Crystal, Space group, Case, Theory, Remark, Result, experiment
Nd2Ti2O7, Fd-3m, -, DFT-r2SCAN, -, formation energy -3.55 eV per atom, -
Gd2Pt2In, P4/mbm, -, DFT-r2SCAN, -, largest atomic moment 7.05 μB; magnetisation 0.00 T; size of the spin polarisation at Fermi level 0.0 %; lead of parallel spins over the best other order -4 meV per magnetic atom, -
YbUTa3Ge4, P21, -, DFT-r2SCAN, -, net magnetic moment 0.00 μB per atom, -
RbN3 (rubidium azide), P4/mmm, -, DFT-PBEsol, -, static dielectric constant 6.3, -
LuTa3O9, P21/m, -2.25% biaxial strain parallel to (100), DFT-PBEsol, doubtful, mean electron effective mass 1.62 electron masses, -
BiSbSe2Te, R3m, -, DFT (LDA), -, calculated band gap 0.27 eV, "BiSbSe2Te (alloy, R-3m): band gap = 0.26 eV (5 K, onset of infrared transmittance)"
NaHf4IrBi2, I4/mcm, -, DFT-r2SCAN, -, volume 22.1 Å³ per atom, -
MgCoSi, P4/nmm, -, DFT-PBEsol, -, phonon-limited resistivity at 300 K along the best direction 11.03 μΩ cm; ratio of the highest to the lowest resistivity by direction 1.17; phonon-limited resistivity at 77 K by Ziman's formula 1.38 μΩ cm; rise of the phonon-limited resistivity with temperature at 300 K 0.39 % per K; Drude lifetime of the electrons at 300 K 16.7 fs; plasma energy in PBEsol 4.89 eV, -
ordered HgS0.5Se0.5, R3m, -, DFT-PBEsol, -, bulk modulus 55 GPa, -
Cs3CuGe4, Pmmn, -, DFT-r2SCAN, -, formation energy -0.26 eV per atom, -
SnGeOF2, C2/m, -, DFT-HSE06, -, calculated band gap 3.50 eV, -
Ga2Se2S, Imm2, -, r²SCAN+rVV10 with independent particles and r²SCAN+rVV10's gap, -, electronic permittivity by independent particles 6.98; spread of the onset of absorption between polarisations 0.49 eV, -
1H-CaAlSi, -, -, BEEF-vdW, -, formation energy -0.37 eV per atom, -
Na2O, Fm-3m, -2% uniaxial strain along [001], DFT-PBEsol, without LO-TO splitting, highest zone-center phonon frequency 291 cm⁻¹, -
high-temperature trivanadium pentoxide, -, -, r²SCAN+U, -, density 4.72 g/cm³; energy above competing phases 21 meV/atom; states at Fermi level 0.12 per eV per atom, V3O5 (P2/c): density = 4.73 g/cm³
CdB2O4, Pca21, -, r²SCANh, -, net magnetic moment 0.00 μB per atom, -
CdIn2S4 (cadmium indium sulfide), Fd-3m, -, r²SCAN+rVV10, -, volume 23.0 Å³ per atom, volume = 22.48 Å³/atom (diffraction)
RbBrF4, I4/mcm, -, DFT-HSE06, -, calculated band gap 5.16 eV, -
InGaO3 II, -, +0.8% axial strain in the [0001] direction, PET-OMat-S (machine-learned potential), without LO-TO splitting, highest zone-center phonon frequency 616 cm⁻¹, -
pyrite-type palladium diarsenide, -, -, DFT-r2SCAN, -, share of sunlight that a flat surface absorbs 42 %; plasmonic quality −ε1/ε2 at 633 nm 0.00; reflectance at 633 nm 58 %; transmittance of daylight through a film 10 nm thick 13 %, -
ordered Sc0.5In0.5N, P-4m2, +0.5% biaxial strain parallel to (001), DFT-PBEsol, -, hole mass (harmonic mean over directions) 1.129 m_e; shear modulus (Hill average) 44.28 GPa; Young's modulus (Hill average) 120.1 GPa; elastic constant C11 229.9 GPa; elastic constant C12 77.23 GPa, -
TbS, Fm-3m, -, DFT-PBE, -, density 7.41 g/cm³; energy above competing phases -215 meV/atom; states at Fermi level 0.45 per eV per atom, density = 7.56 g/cm³ (NaCl type)
AgRu3, I4/mmm, -, DFT-PBEsol, -, lowest optical phonon at the zone centre (negative if imaginary) 132.9 cm⁻¹; resistivity from phonons at 300 K (in the basal plane) 19.95 μΩ cm; resistivity from phonons at 300 K (along c) 55.59 μΩ cm; electron-phonon coupling constant λ 0.839; electrons' mean free path at 300 K 2.737 nm, -
LaO2H, P213, -, "a learned potential, Reuss's bound at 300 K, on a structure that the potential relaxed and DFT didn't", -, Reuss bulk modulus at 300 K by a learned potential 104.8 GPa, -
GdScBi, I4/mmm, -, DFT-r2SCAN, -, shear modulus 25 GPa; Young's modulus 66 GPa, -
CrThO4(IO3)2, P212121, -, r²SCAN+rVV10, -, net magnetic moment 0.00 μB per atom, -
Cr3Co4N2, P63/mmc, -, DFT-PBE, -, density 7.90 g/cm³; energy above competing phases 44 meV/atom; cohesive energy 4.98 eV/atom; states at Fermi level 0.91 per eV per atom, -
sphalerite zinc selenide, -, +2% axial strain in the [111] direction, MACE-MPA-0 (machine-learned potential), -, volume 24.0 Å³ per atom, unstrained ZnSe (F-43m): volume = 22.76 Å³/atom (diffraction)
alpha-titanium nitride iodide, Pmmn, "ultrathin sheet, thickness 1 layer", PBE+D3(BJ), -, cleavage energy 0.32 J/m², -
NiSnCl6 (nickel hexachlorostannate), R3, lattice fixed to that of NiSnBr6, DFT (LDA), doubtful, hole mass (harmonic mean over directions) 5.069 m_e, -
Sc2GaN3, I4/mmm, -, DFT-PBEsol, without LO-TO splitting, highest zone-center phonon frequency 648 cm⁻¹, -
BaMg2Hg2, I4/mmm, -, DFT-PBEsol, -, density 7.11 g/cm³; states at Fermi level 0.63 per eV per atom, -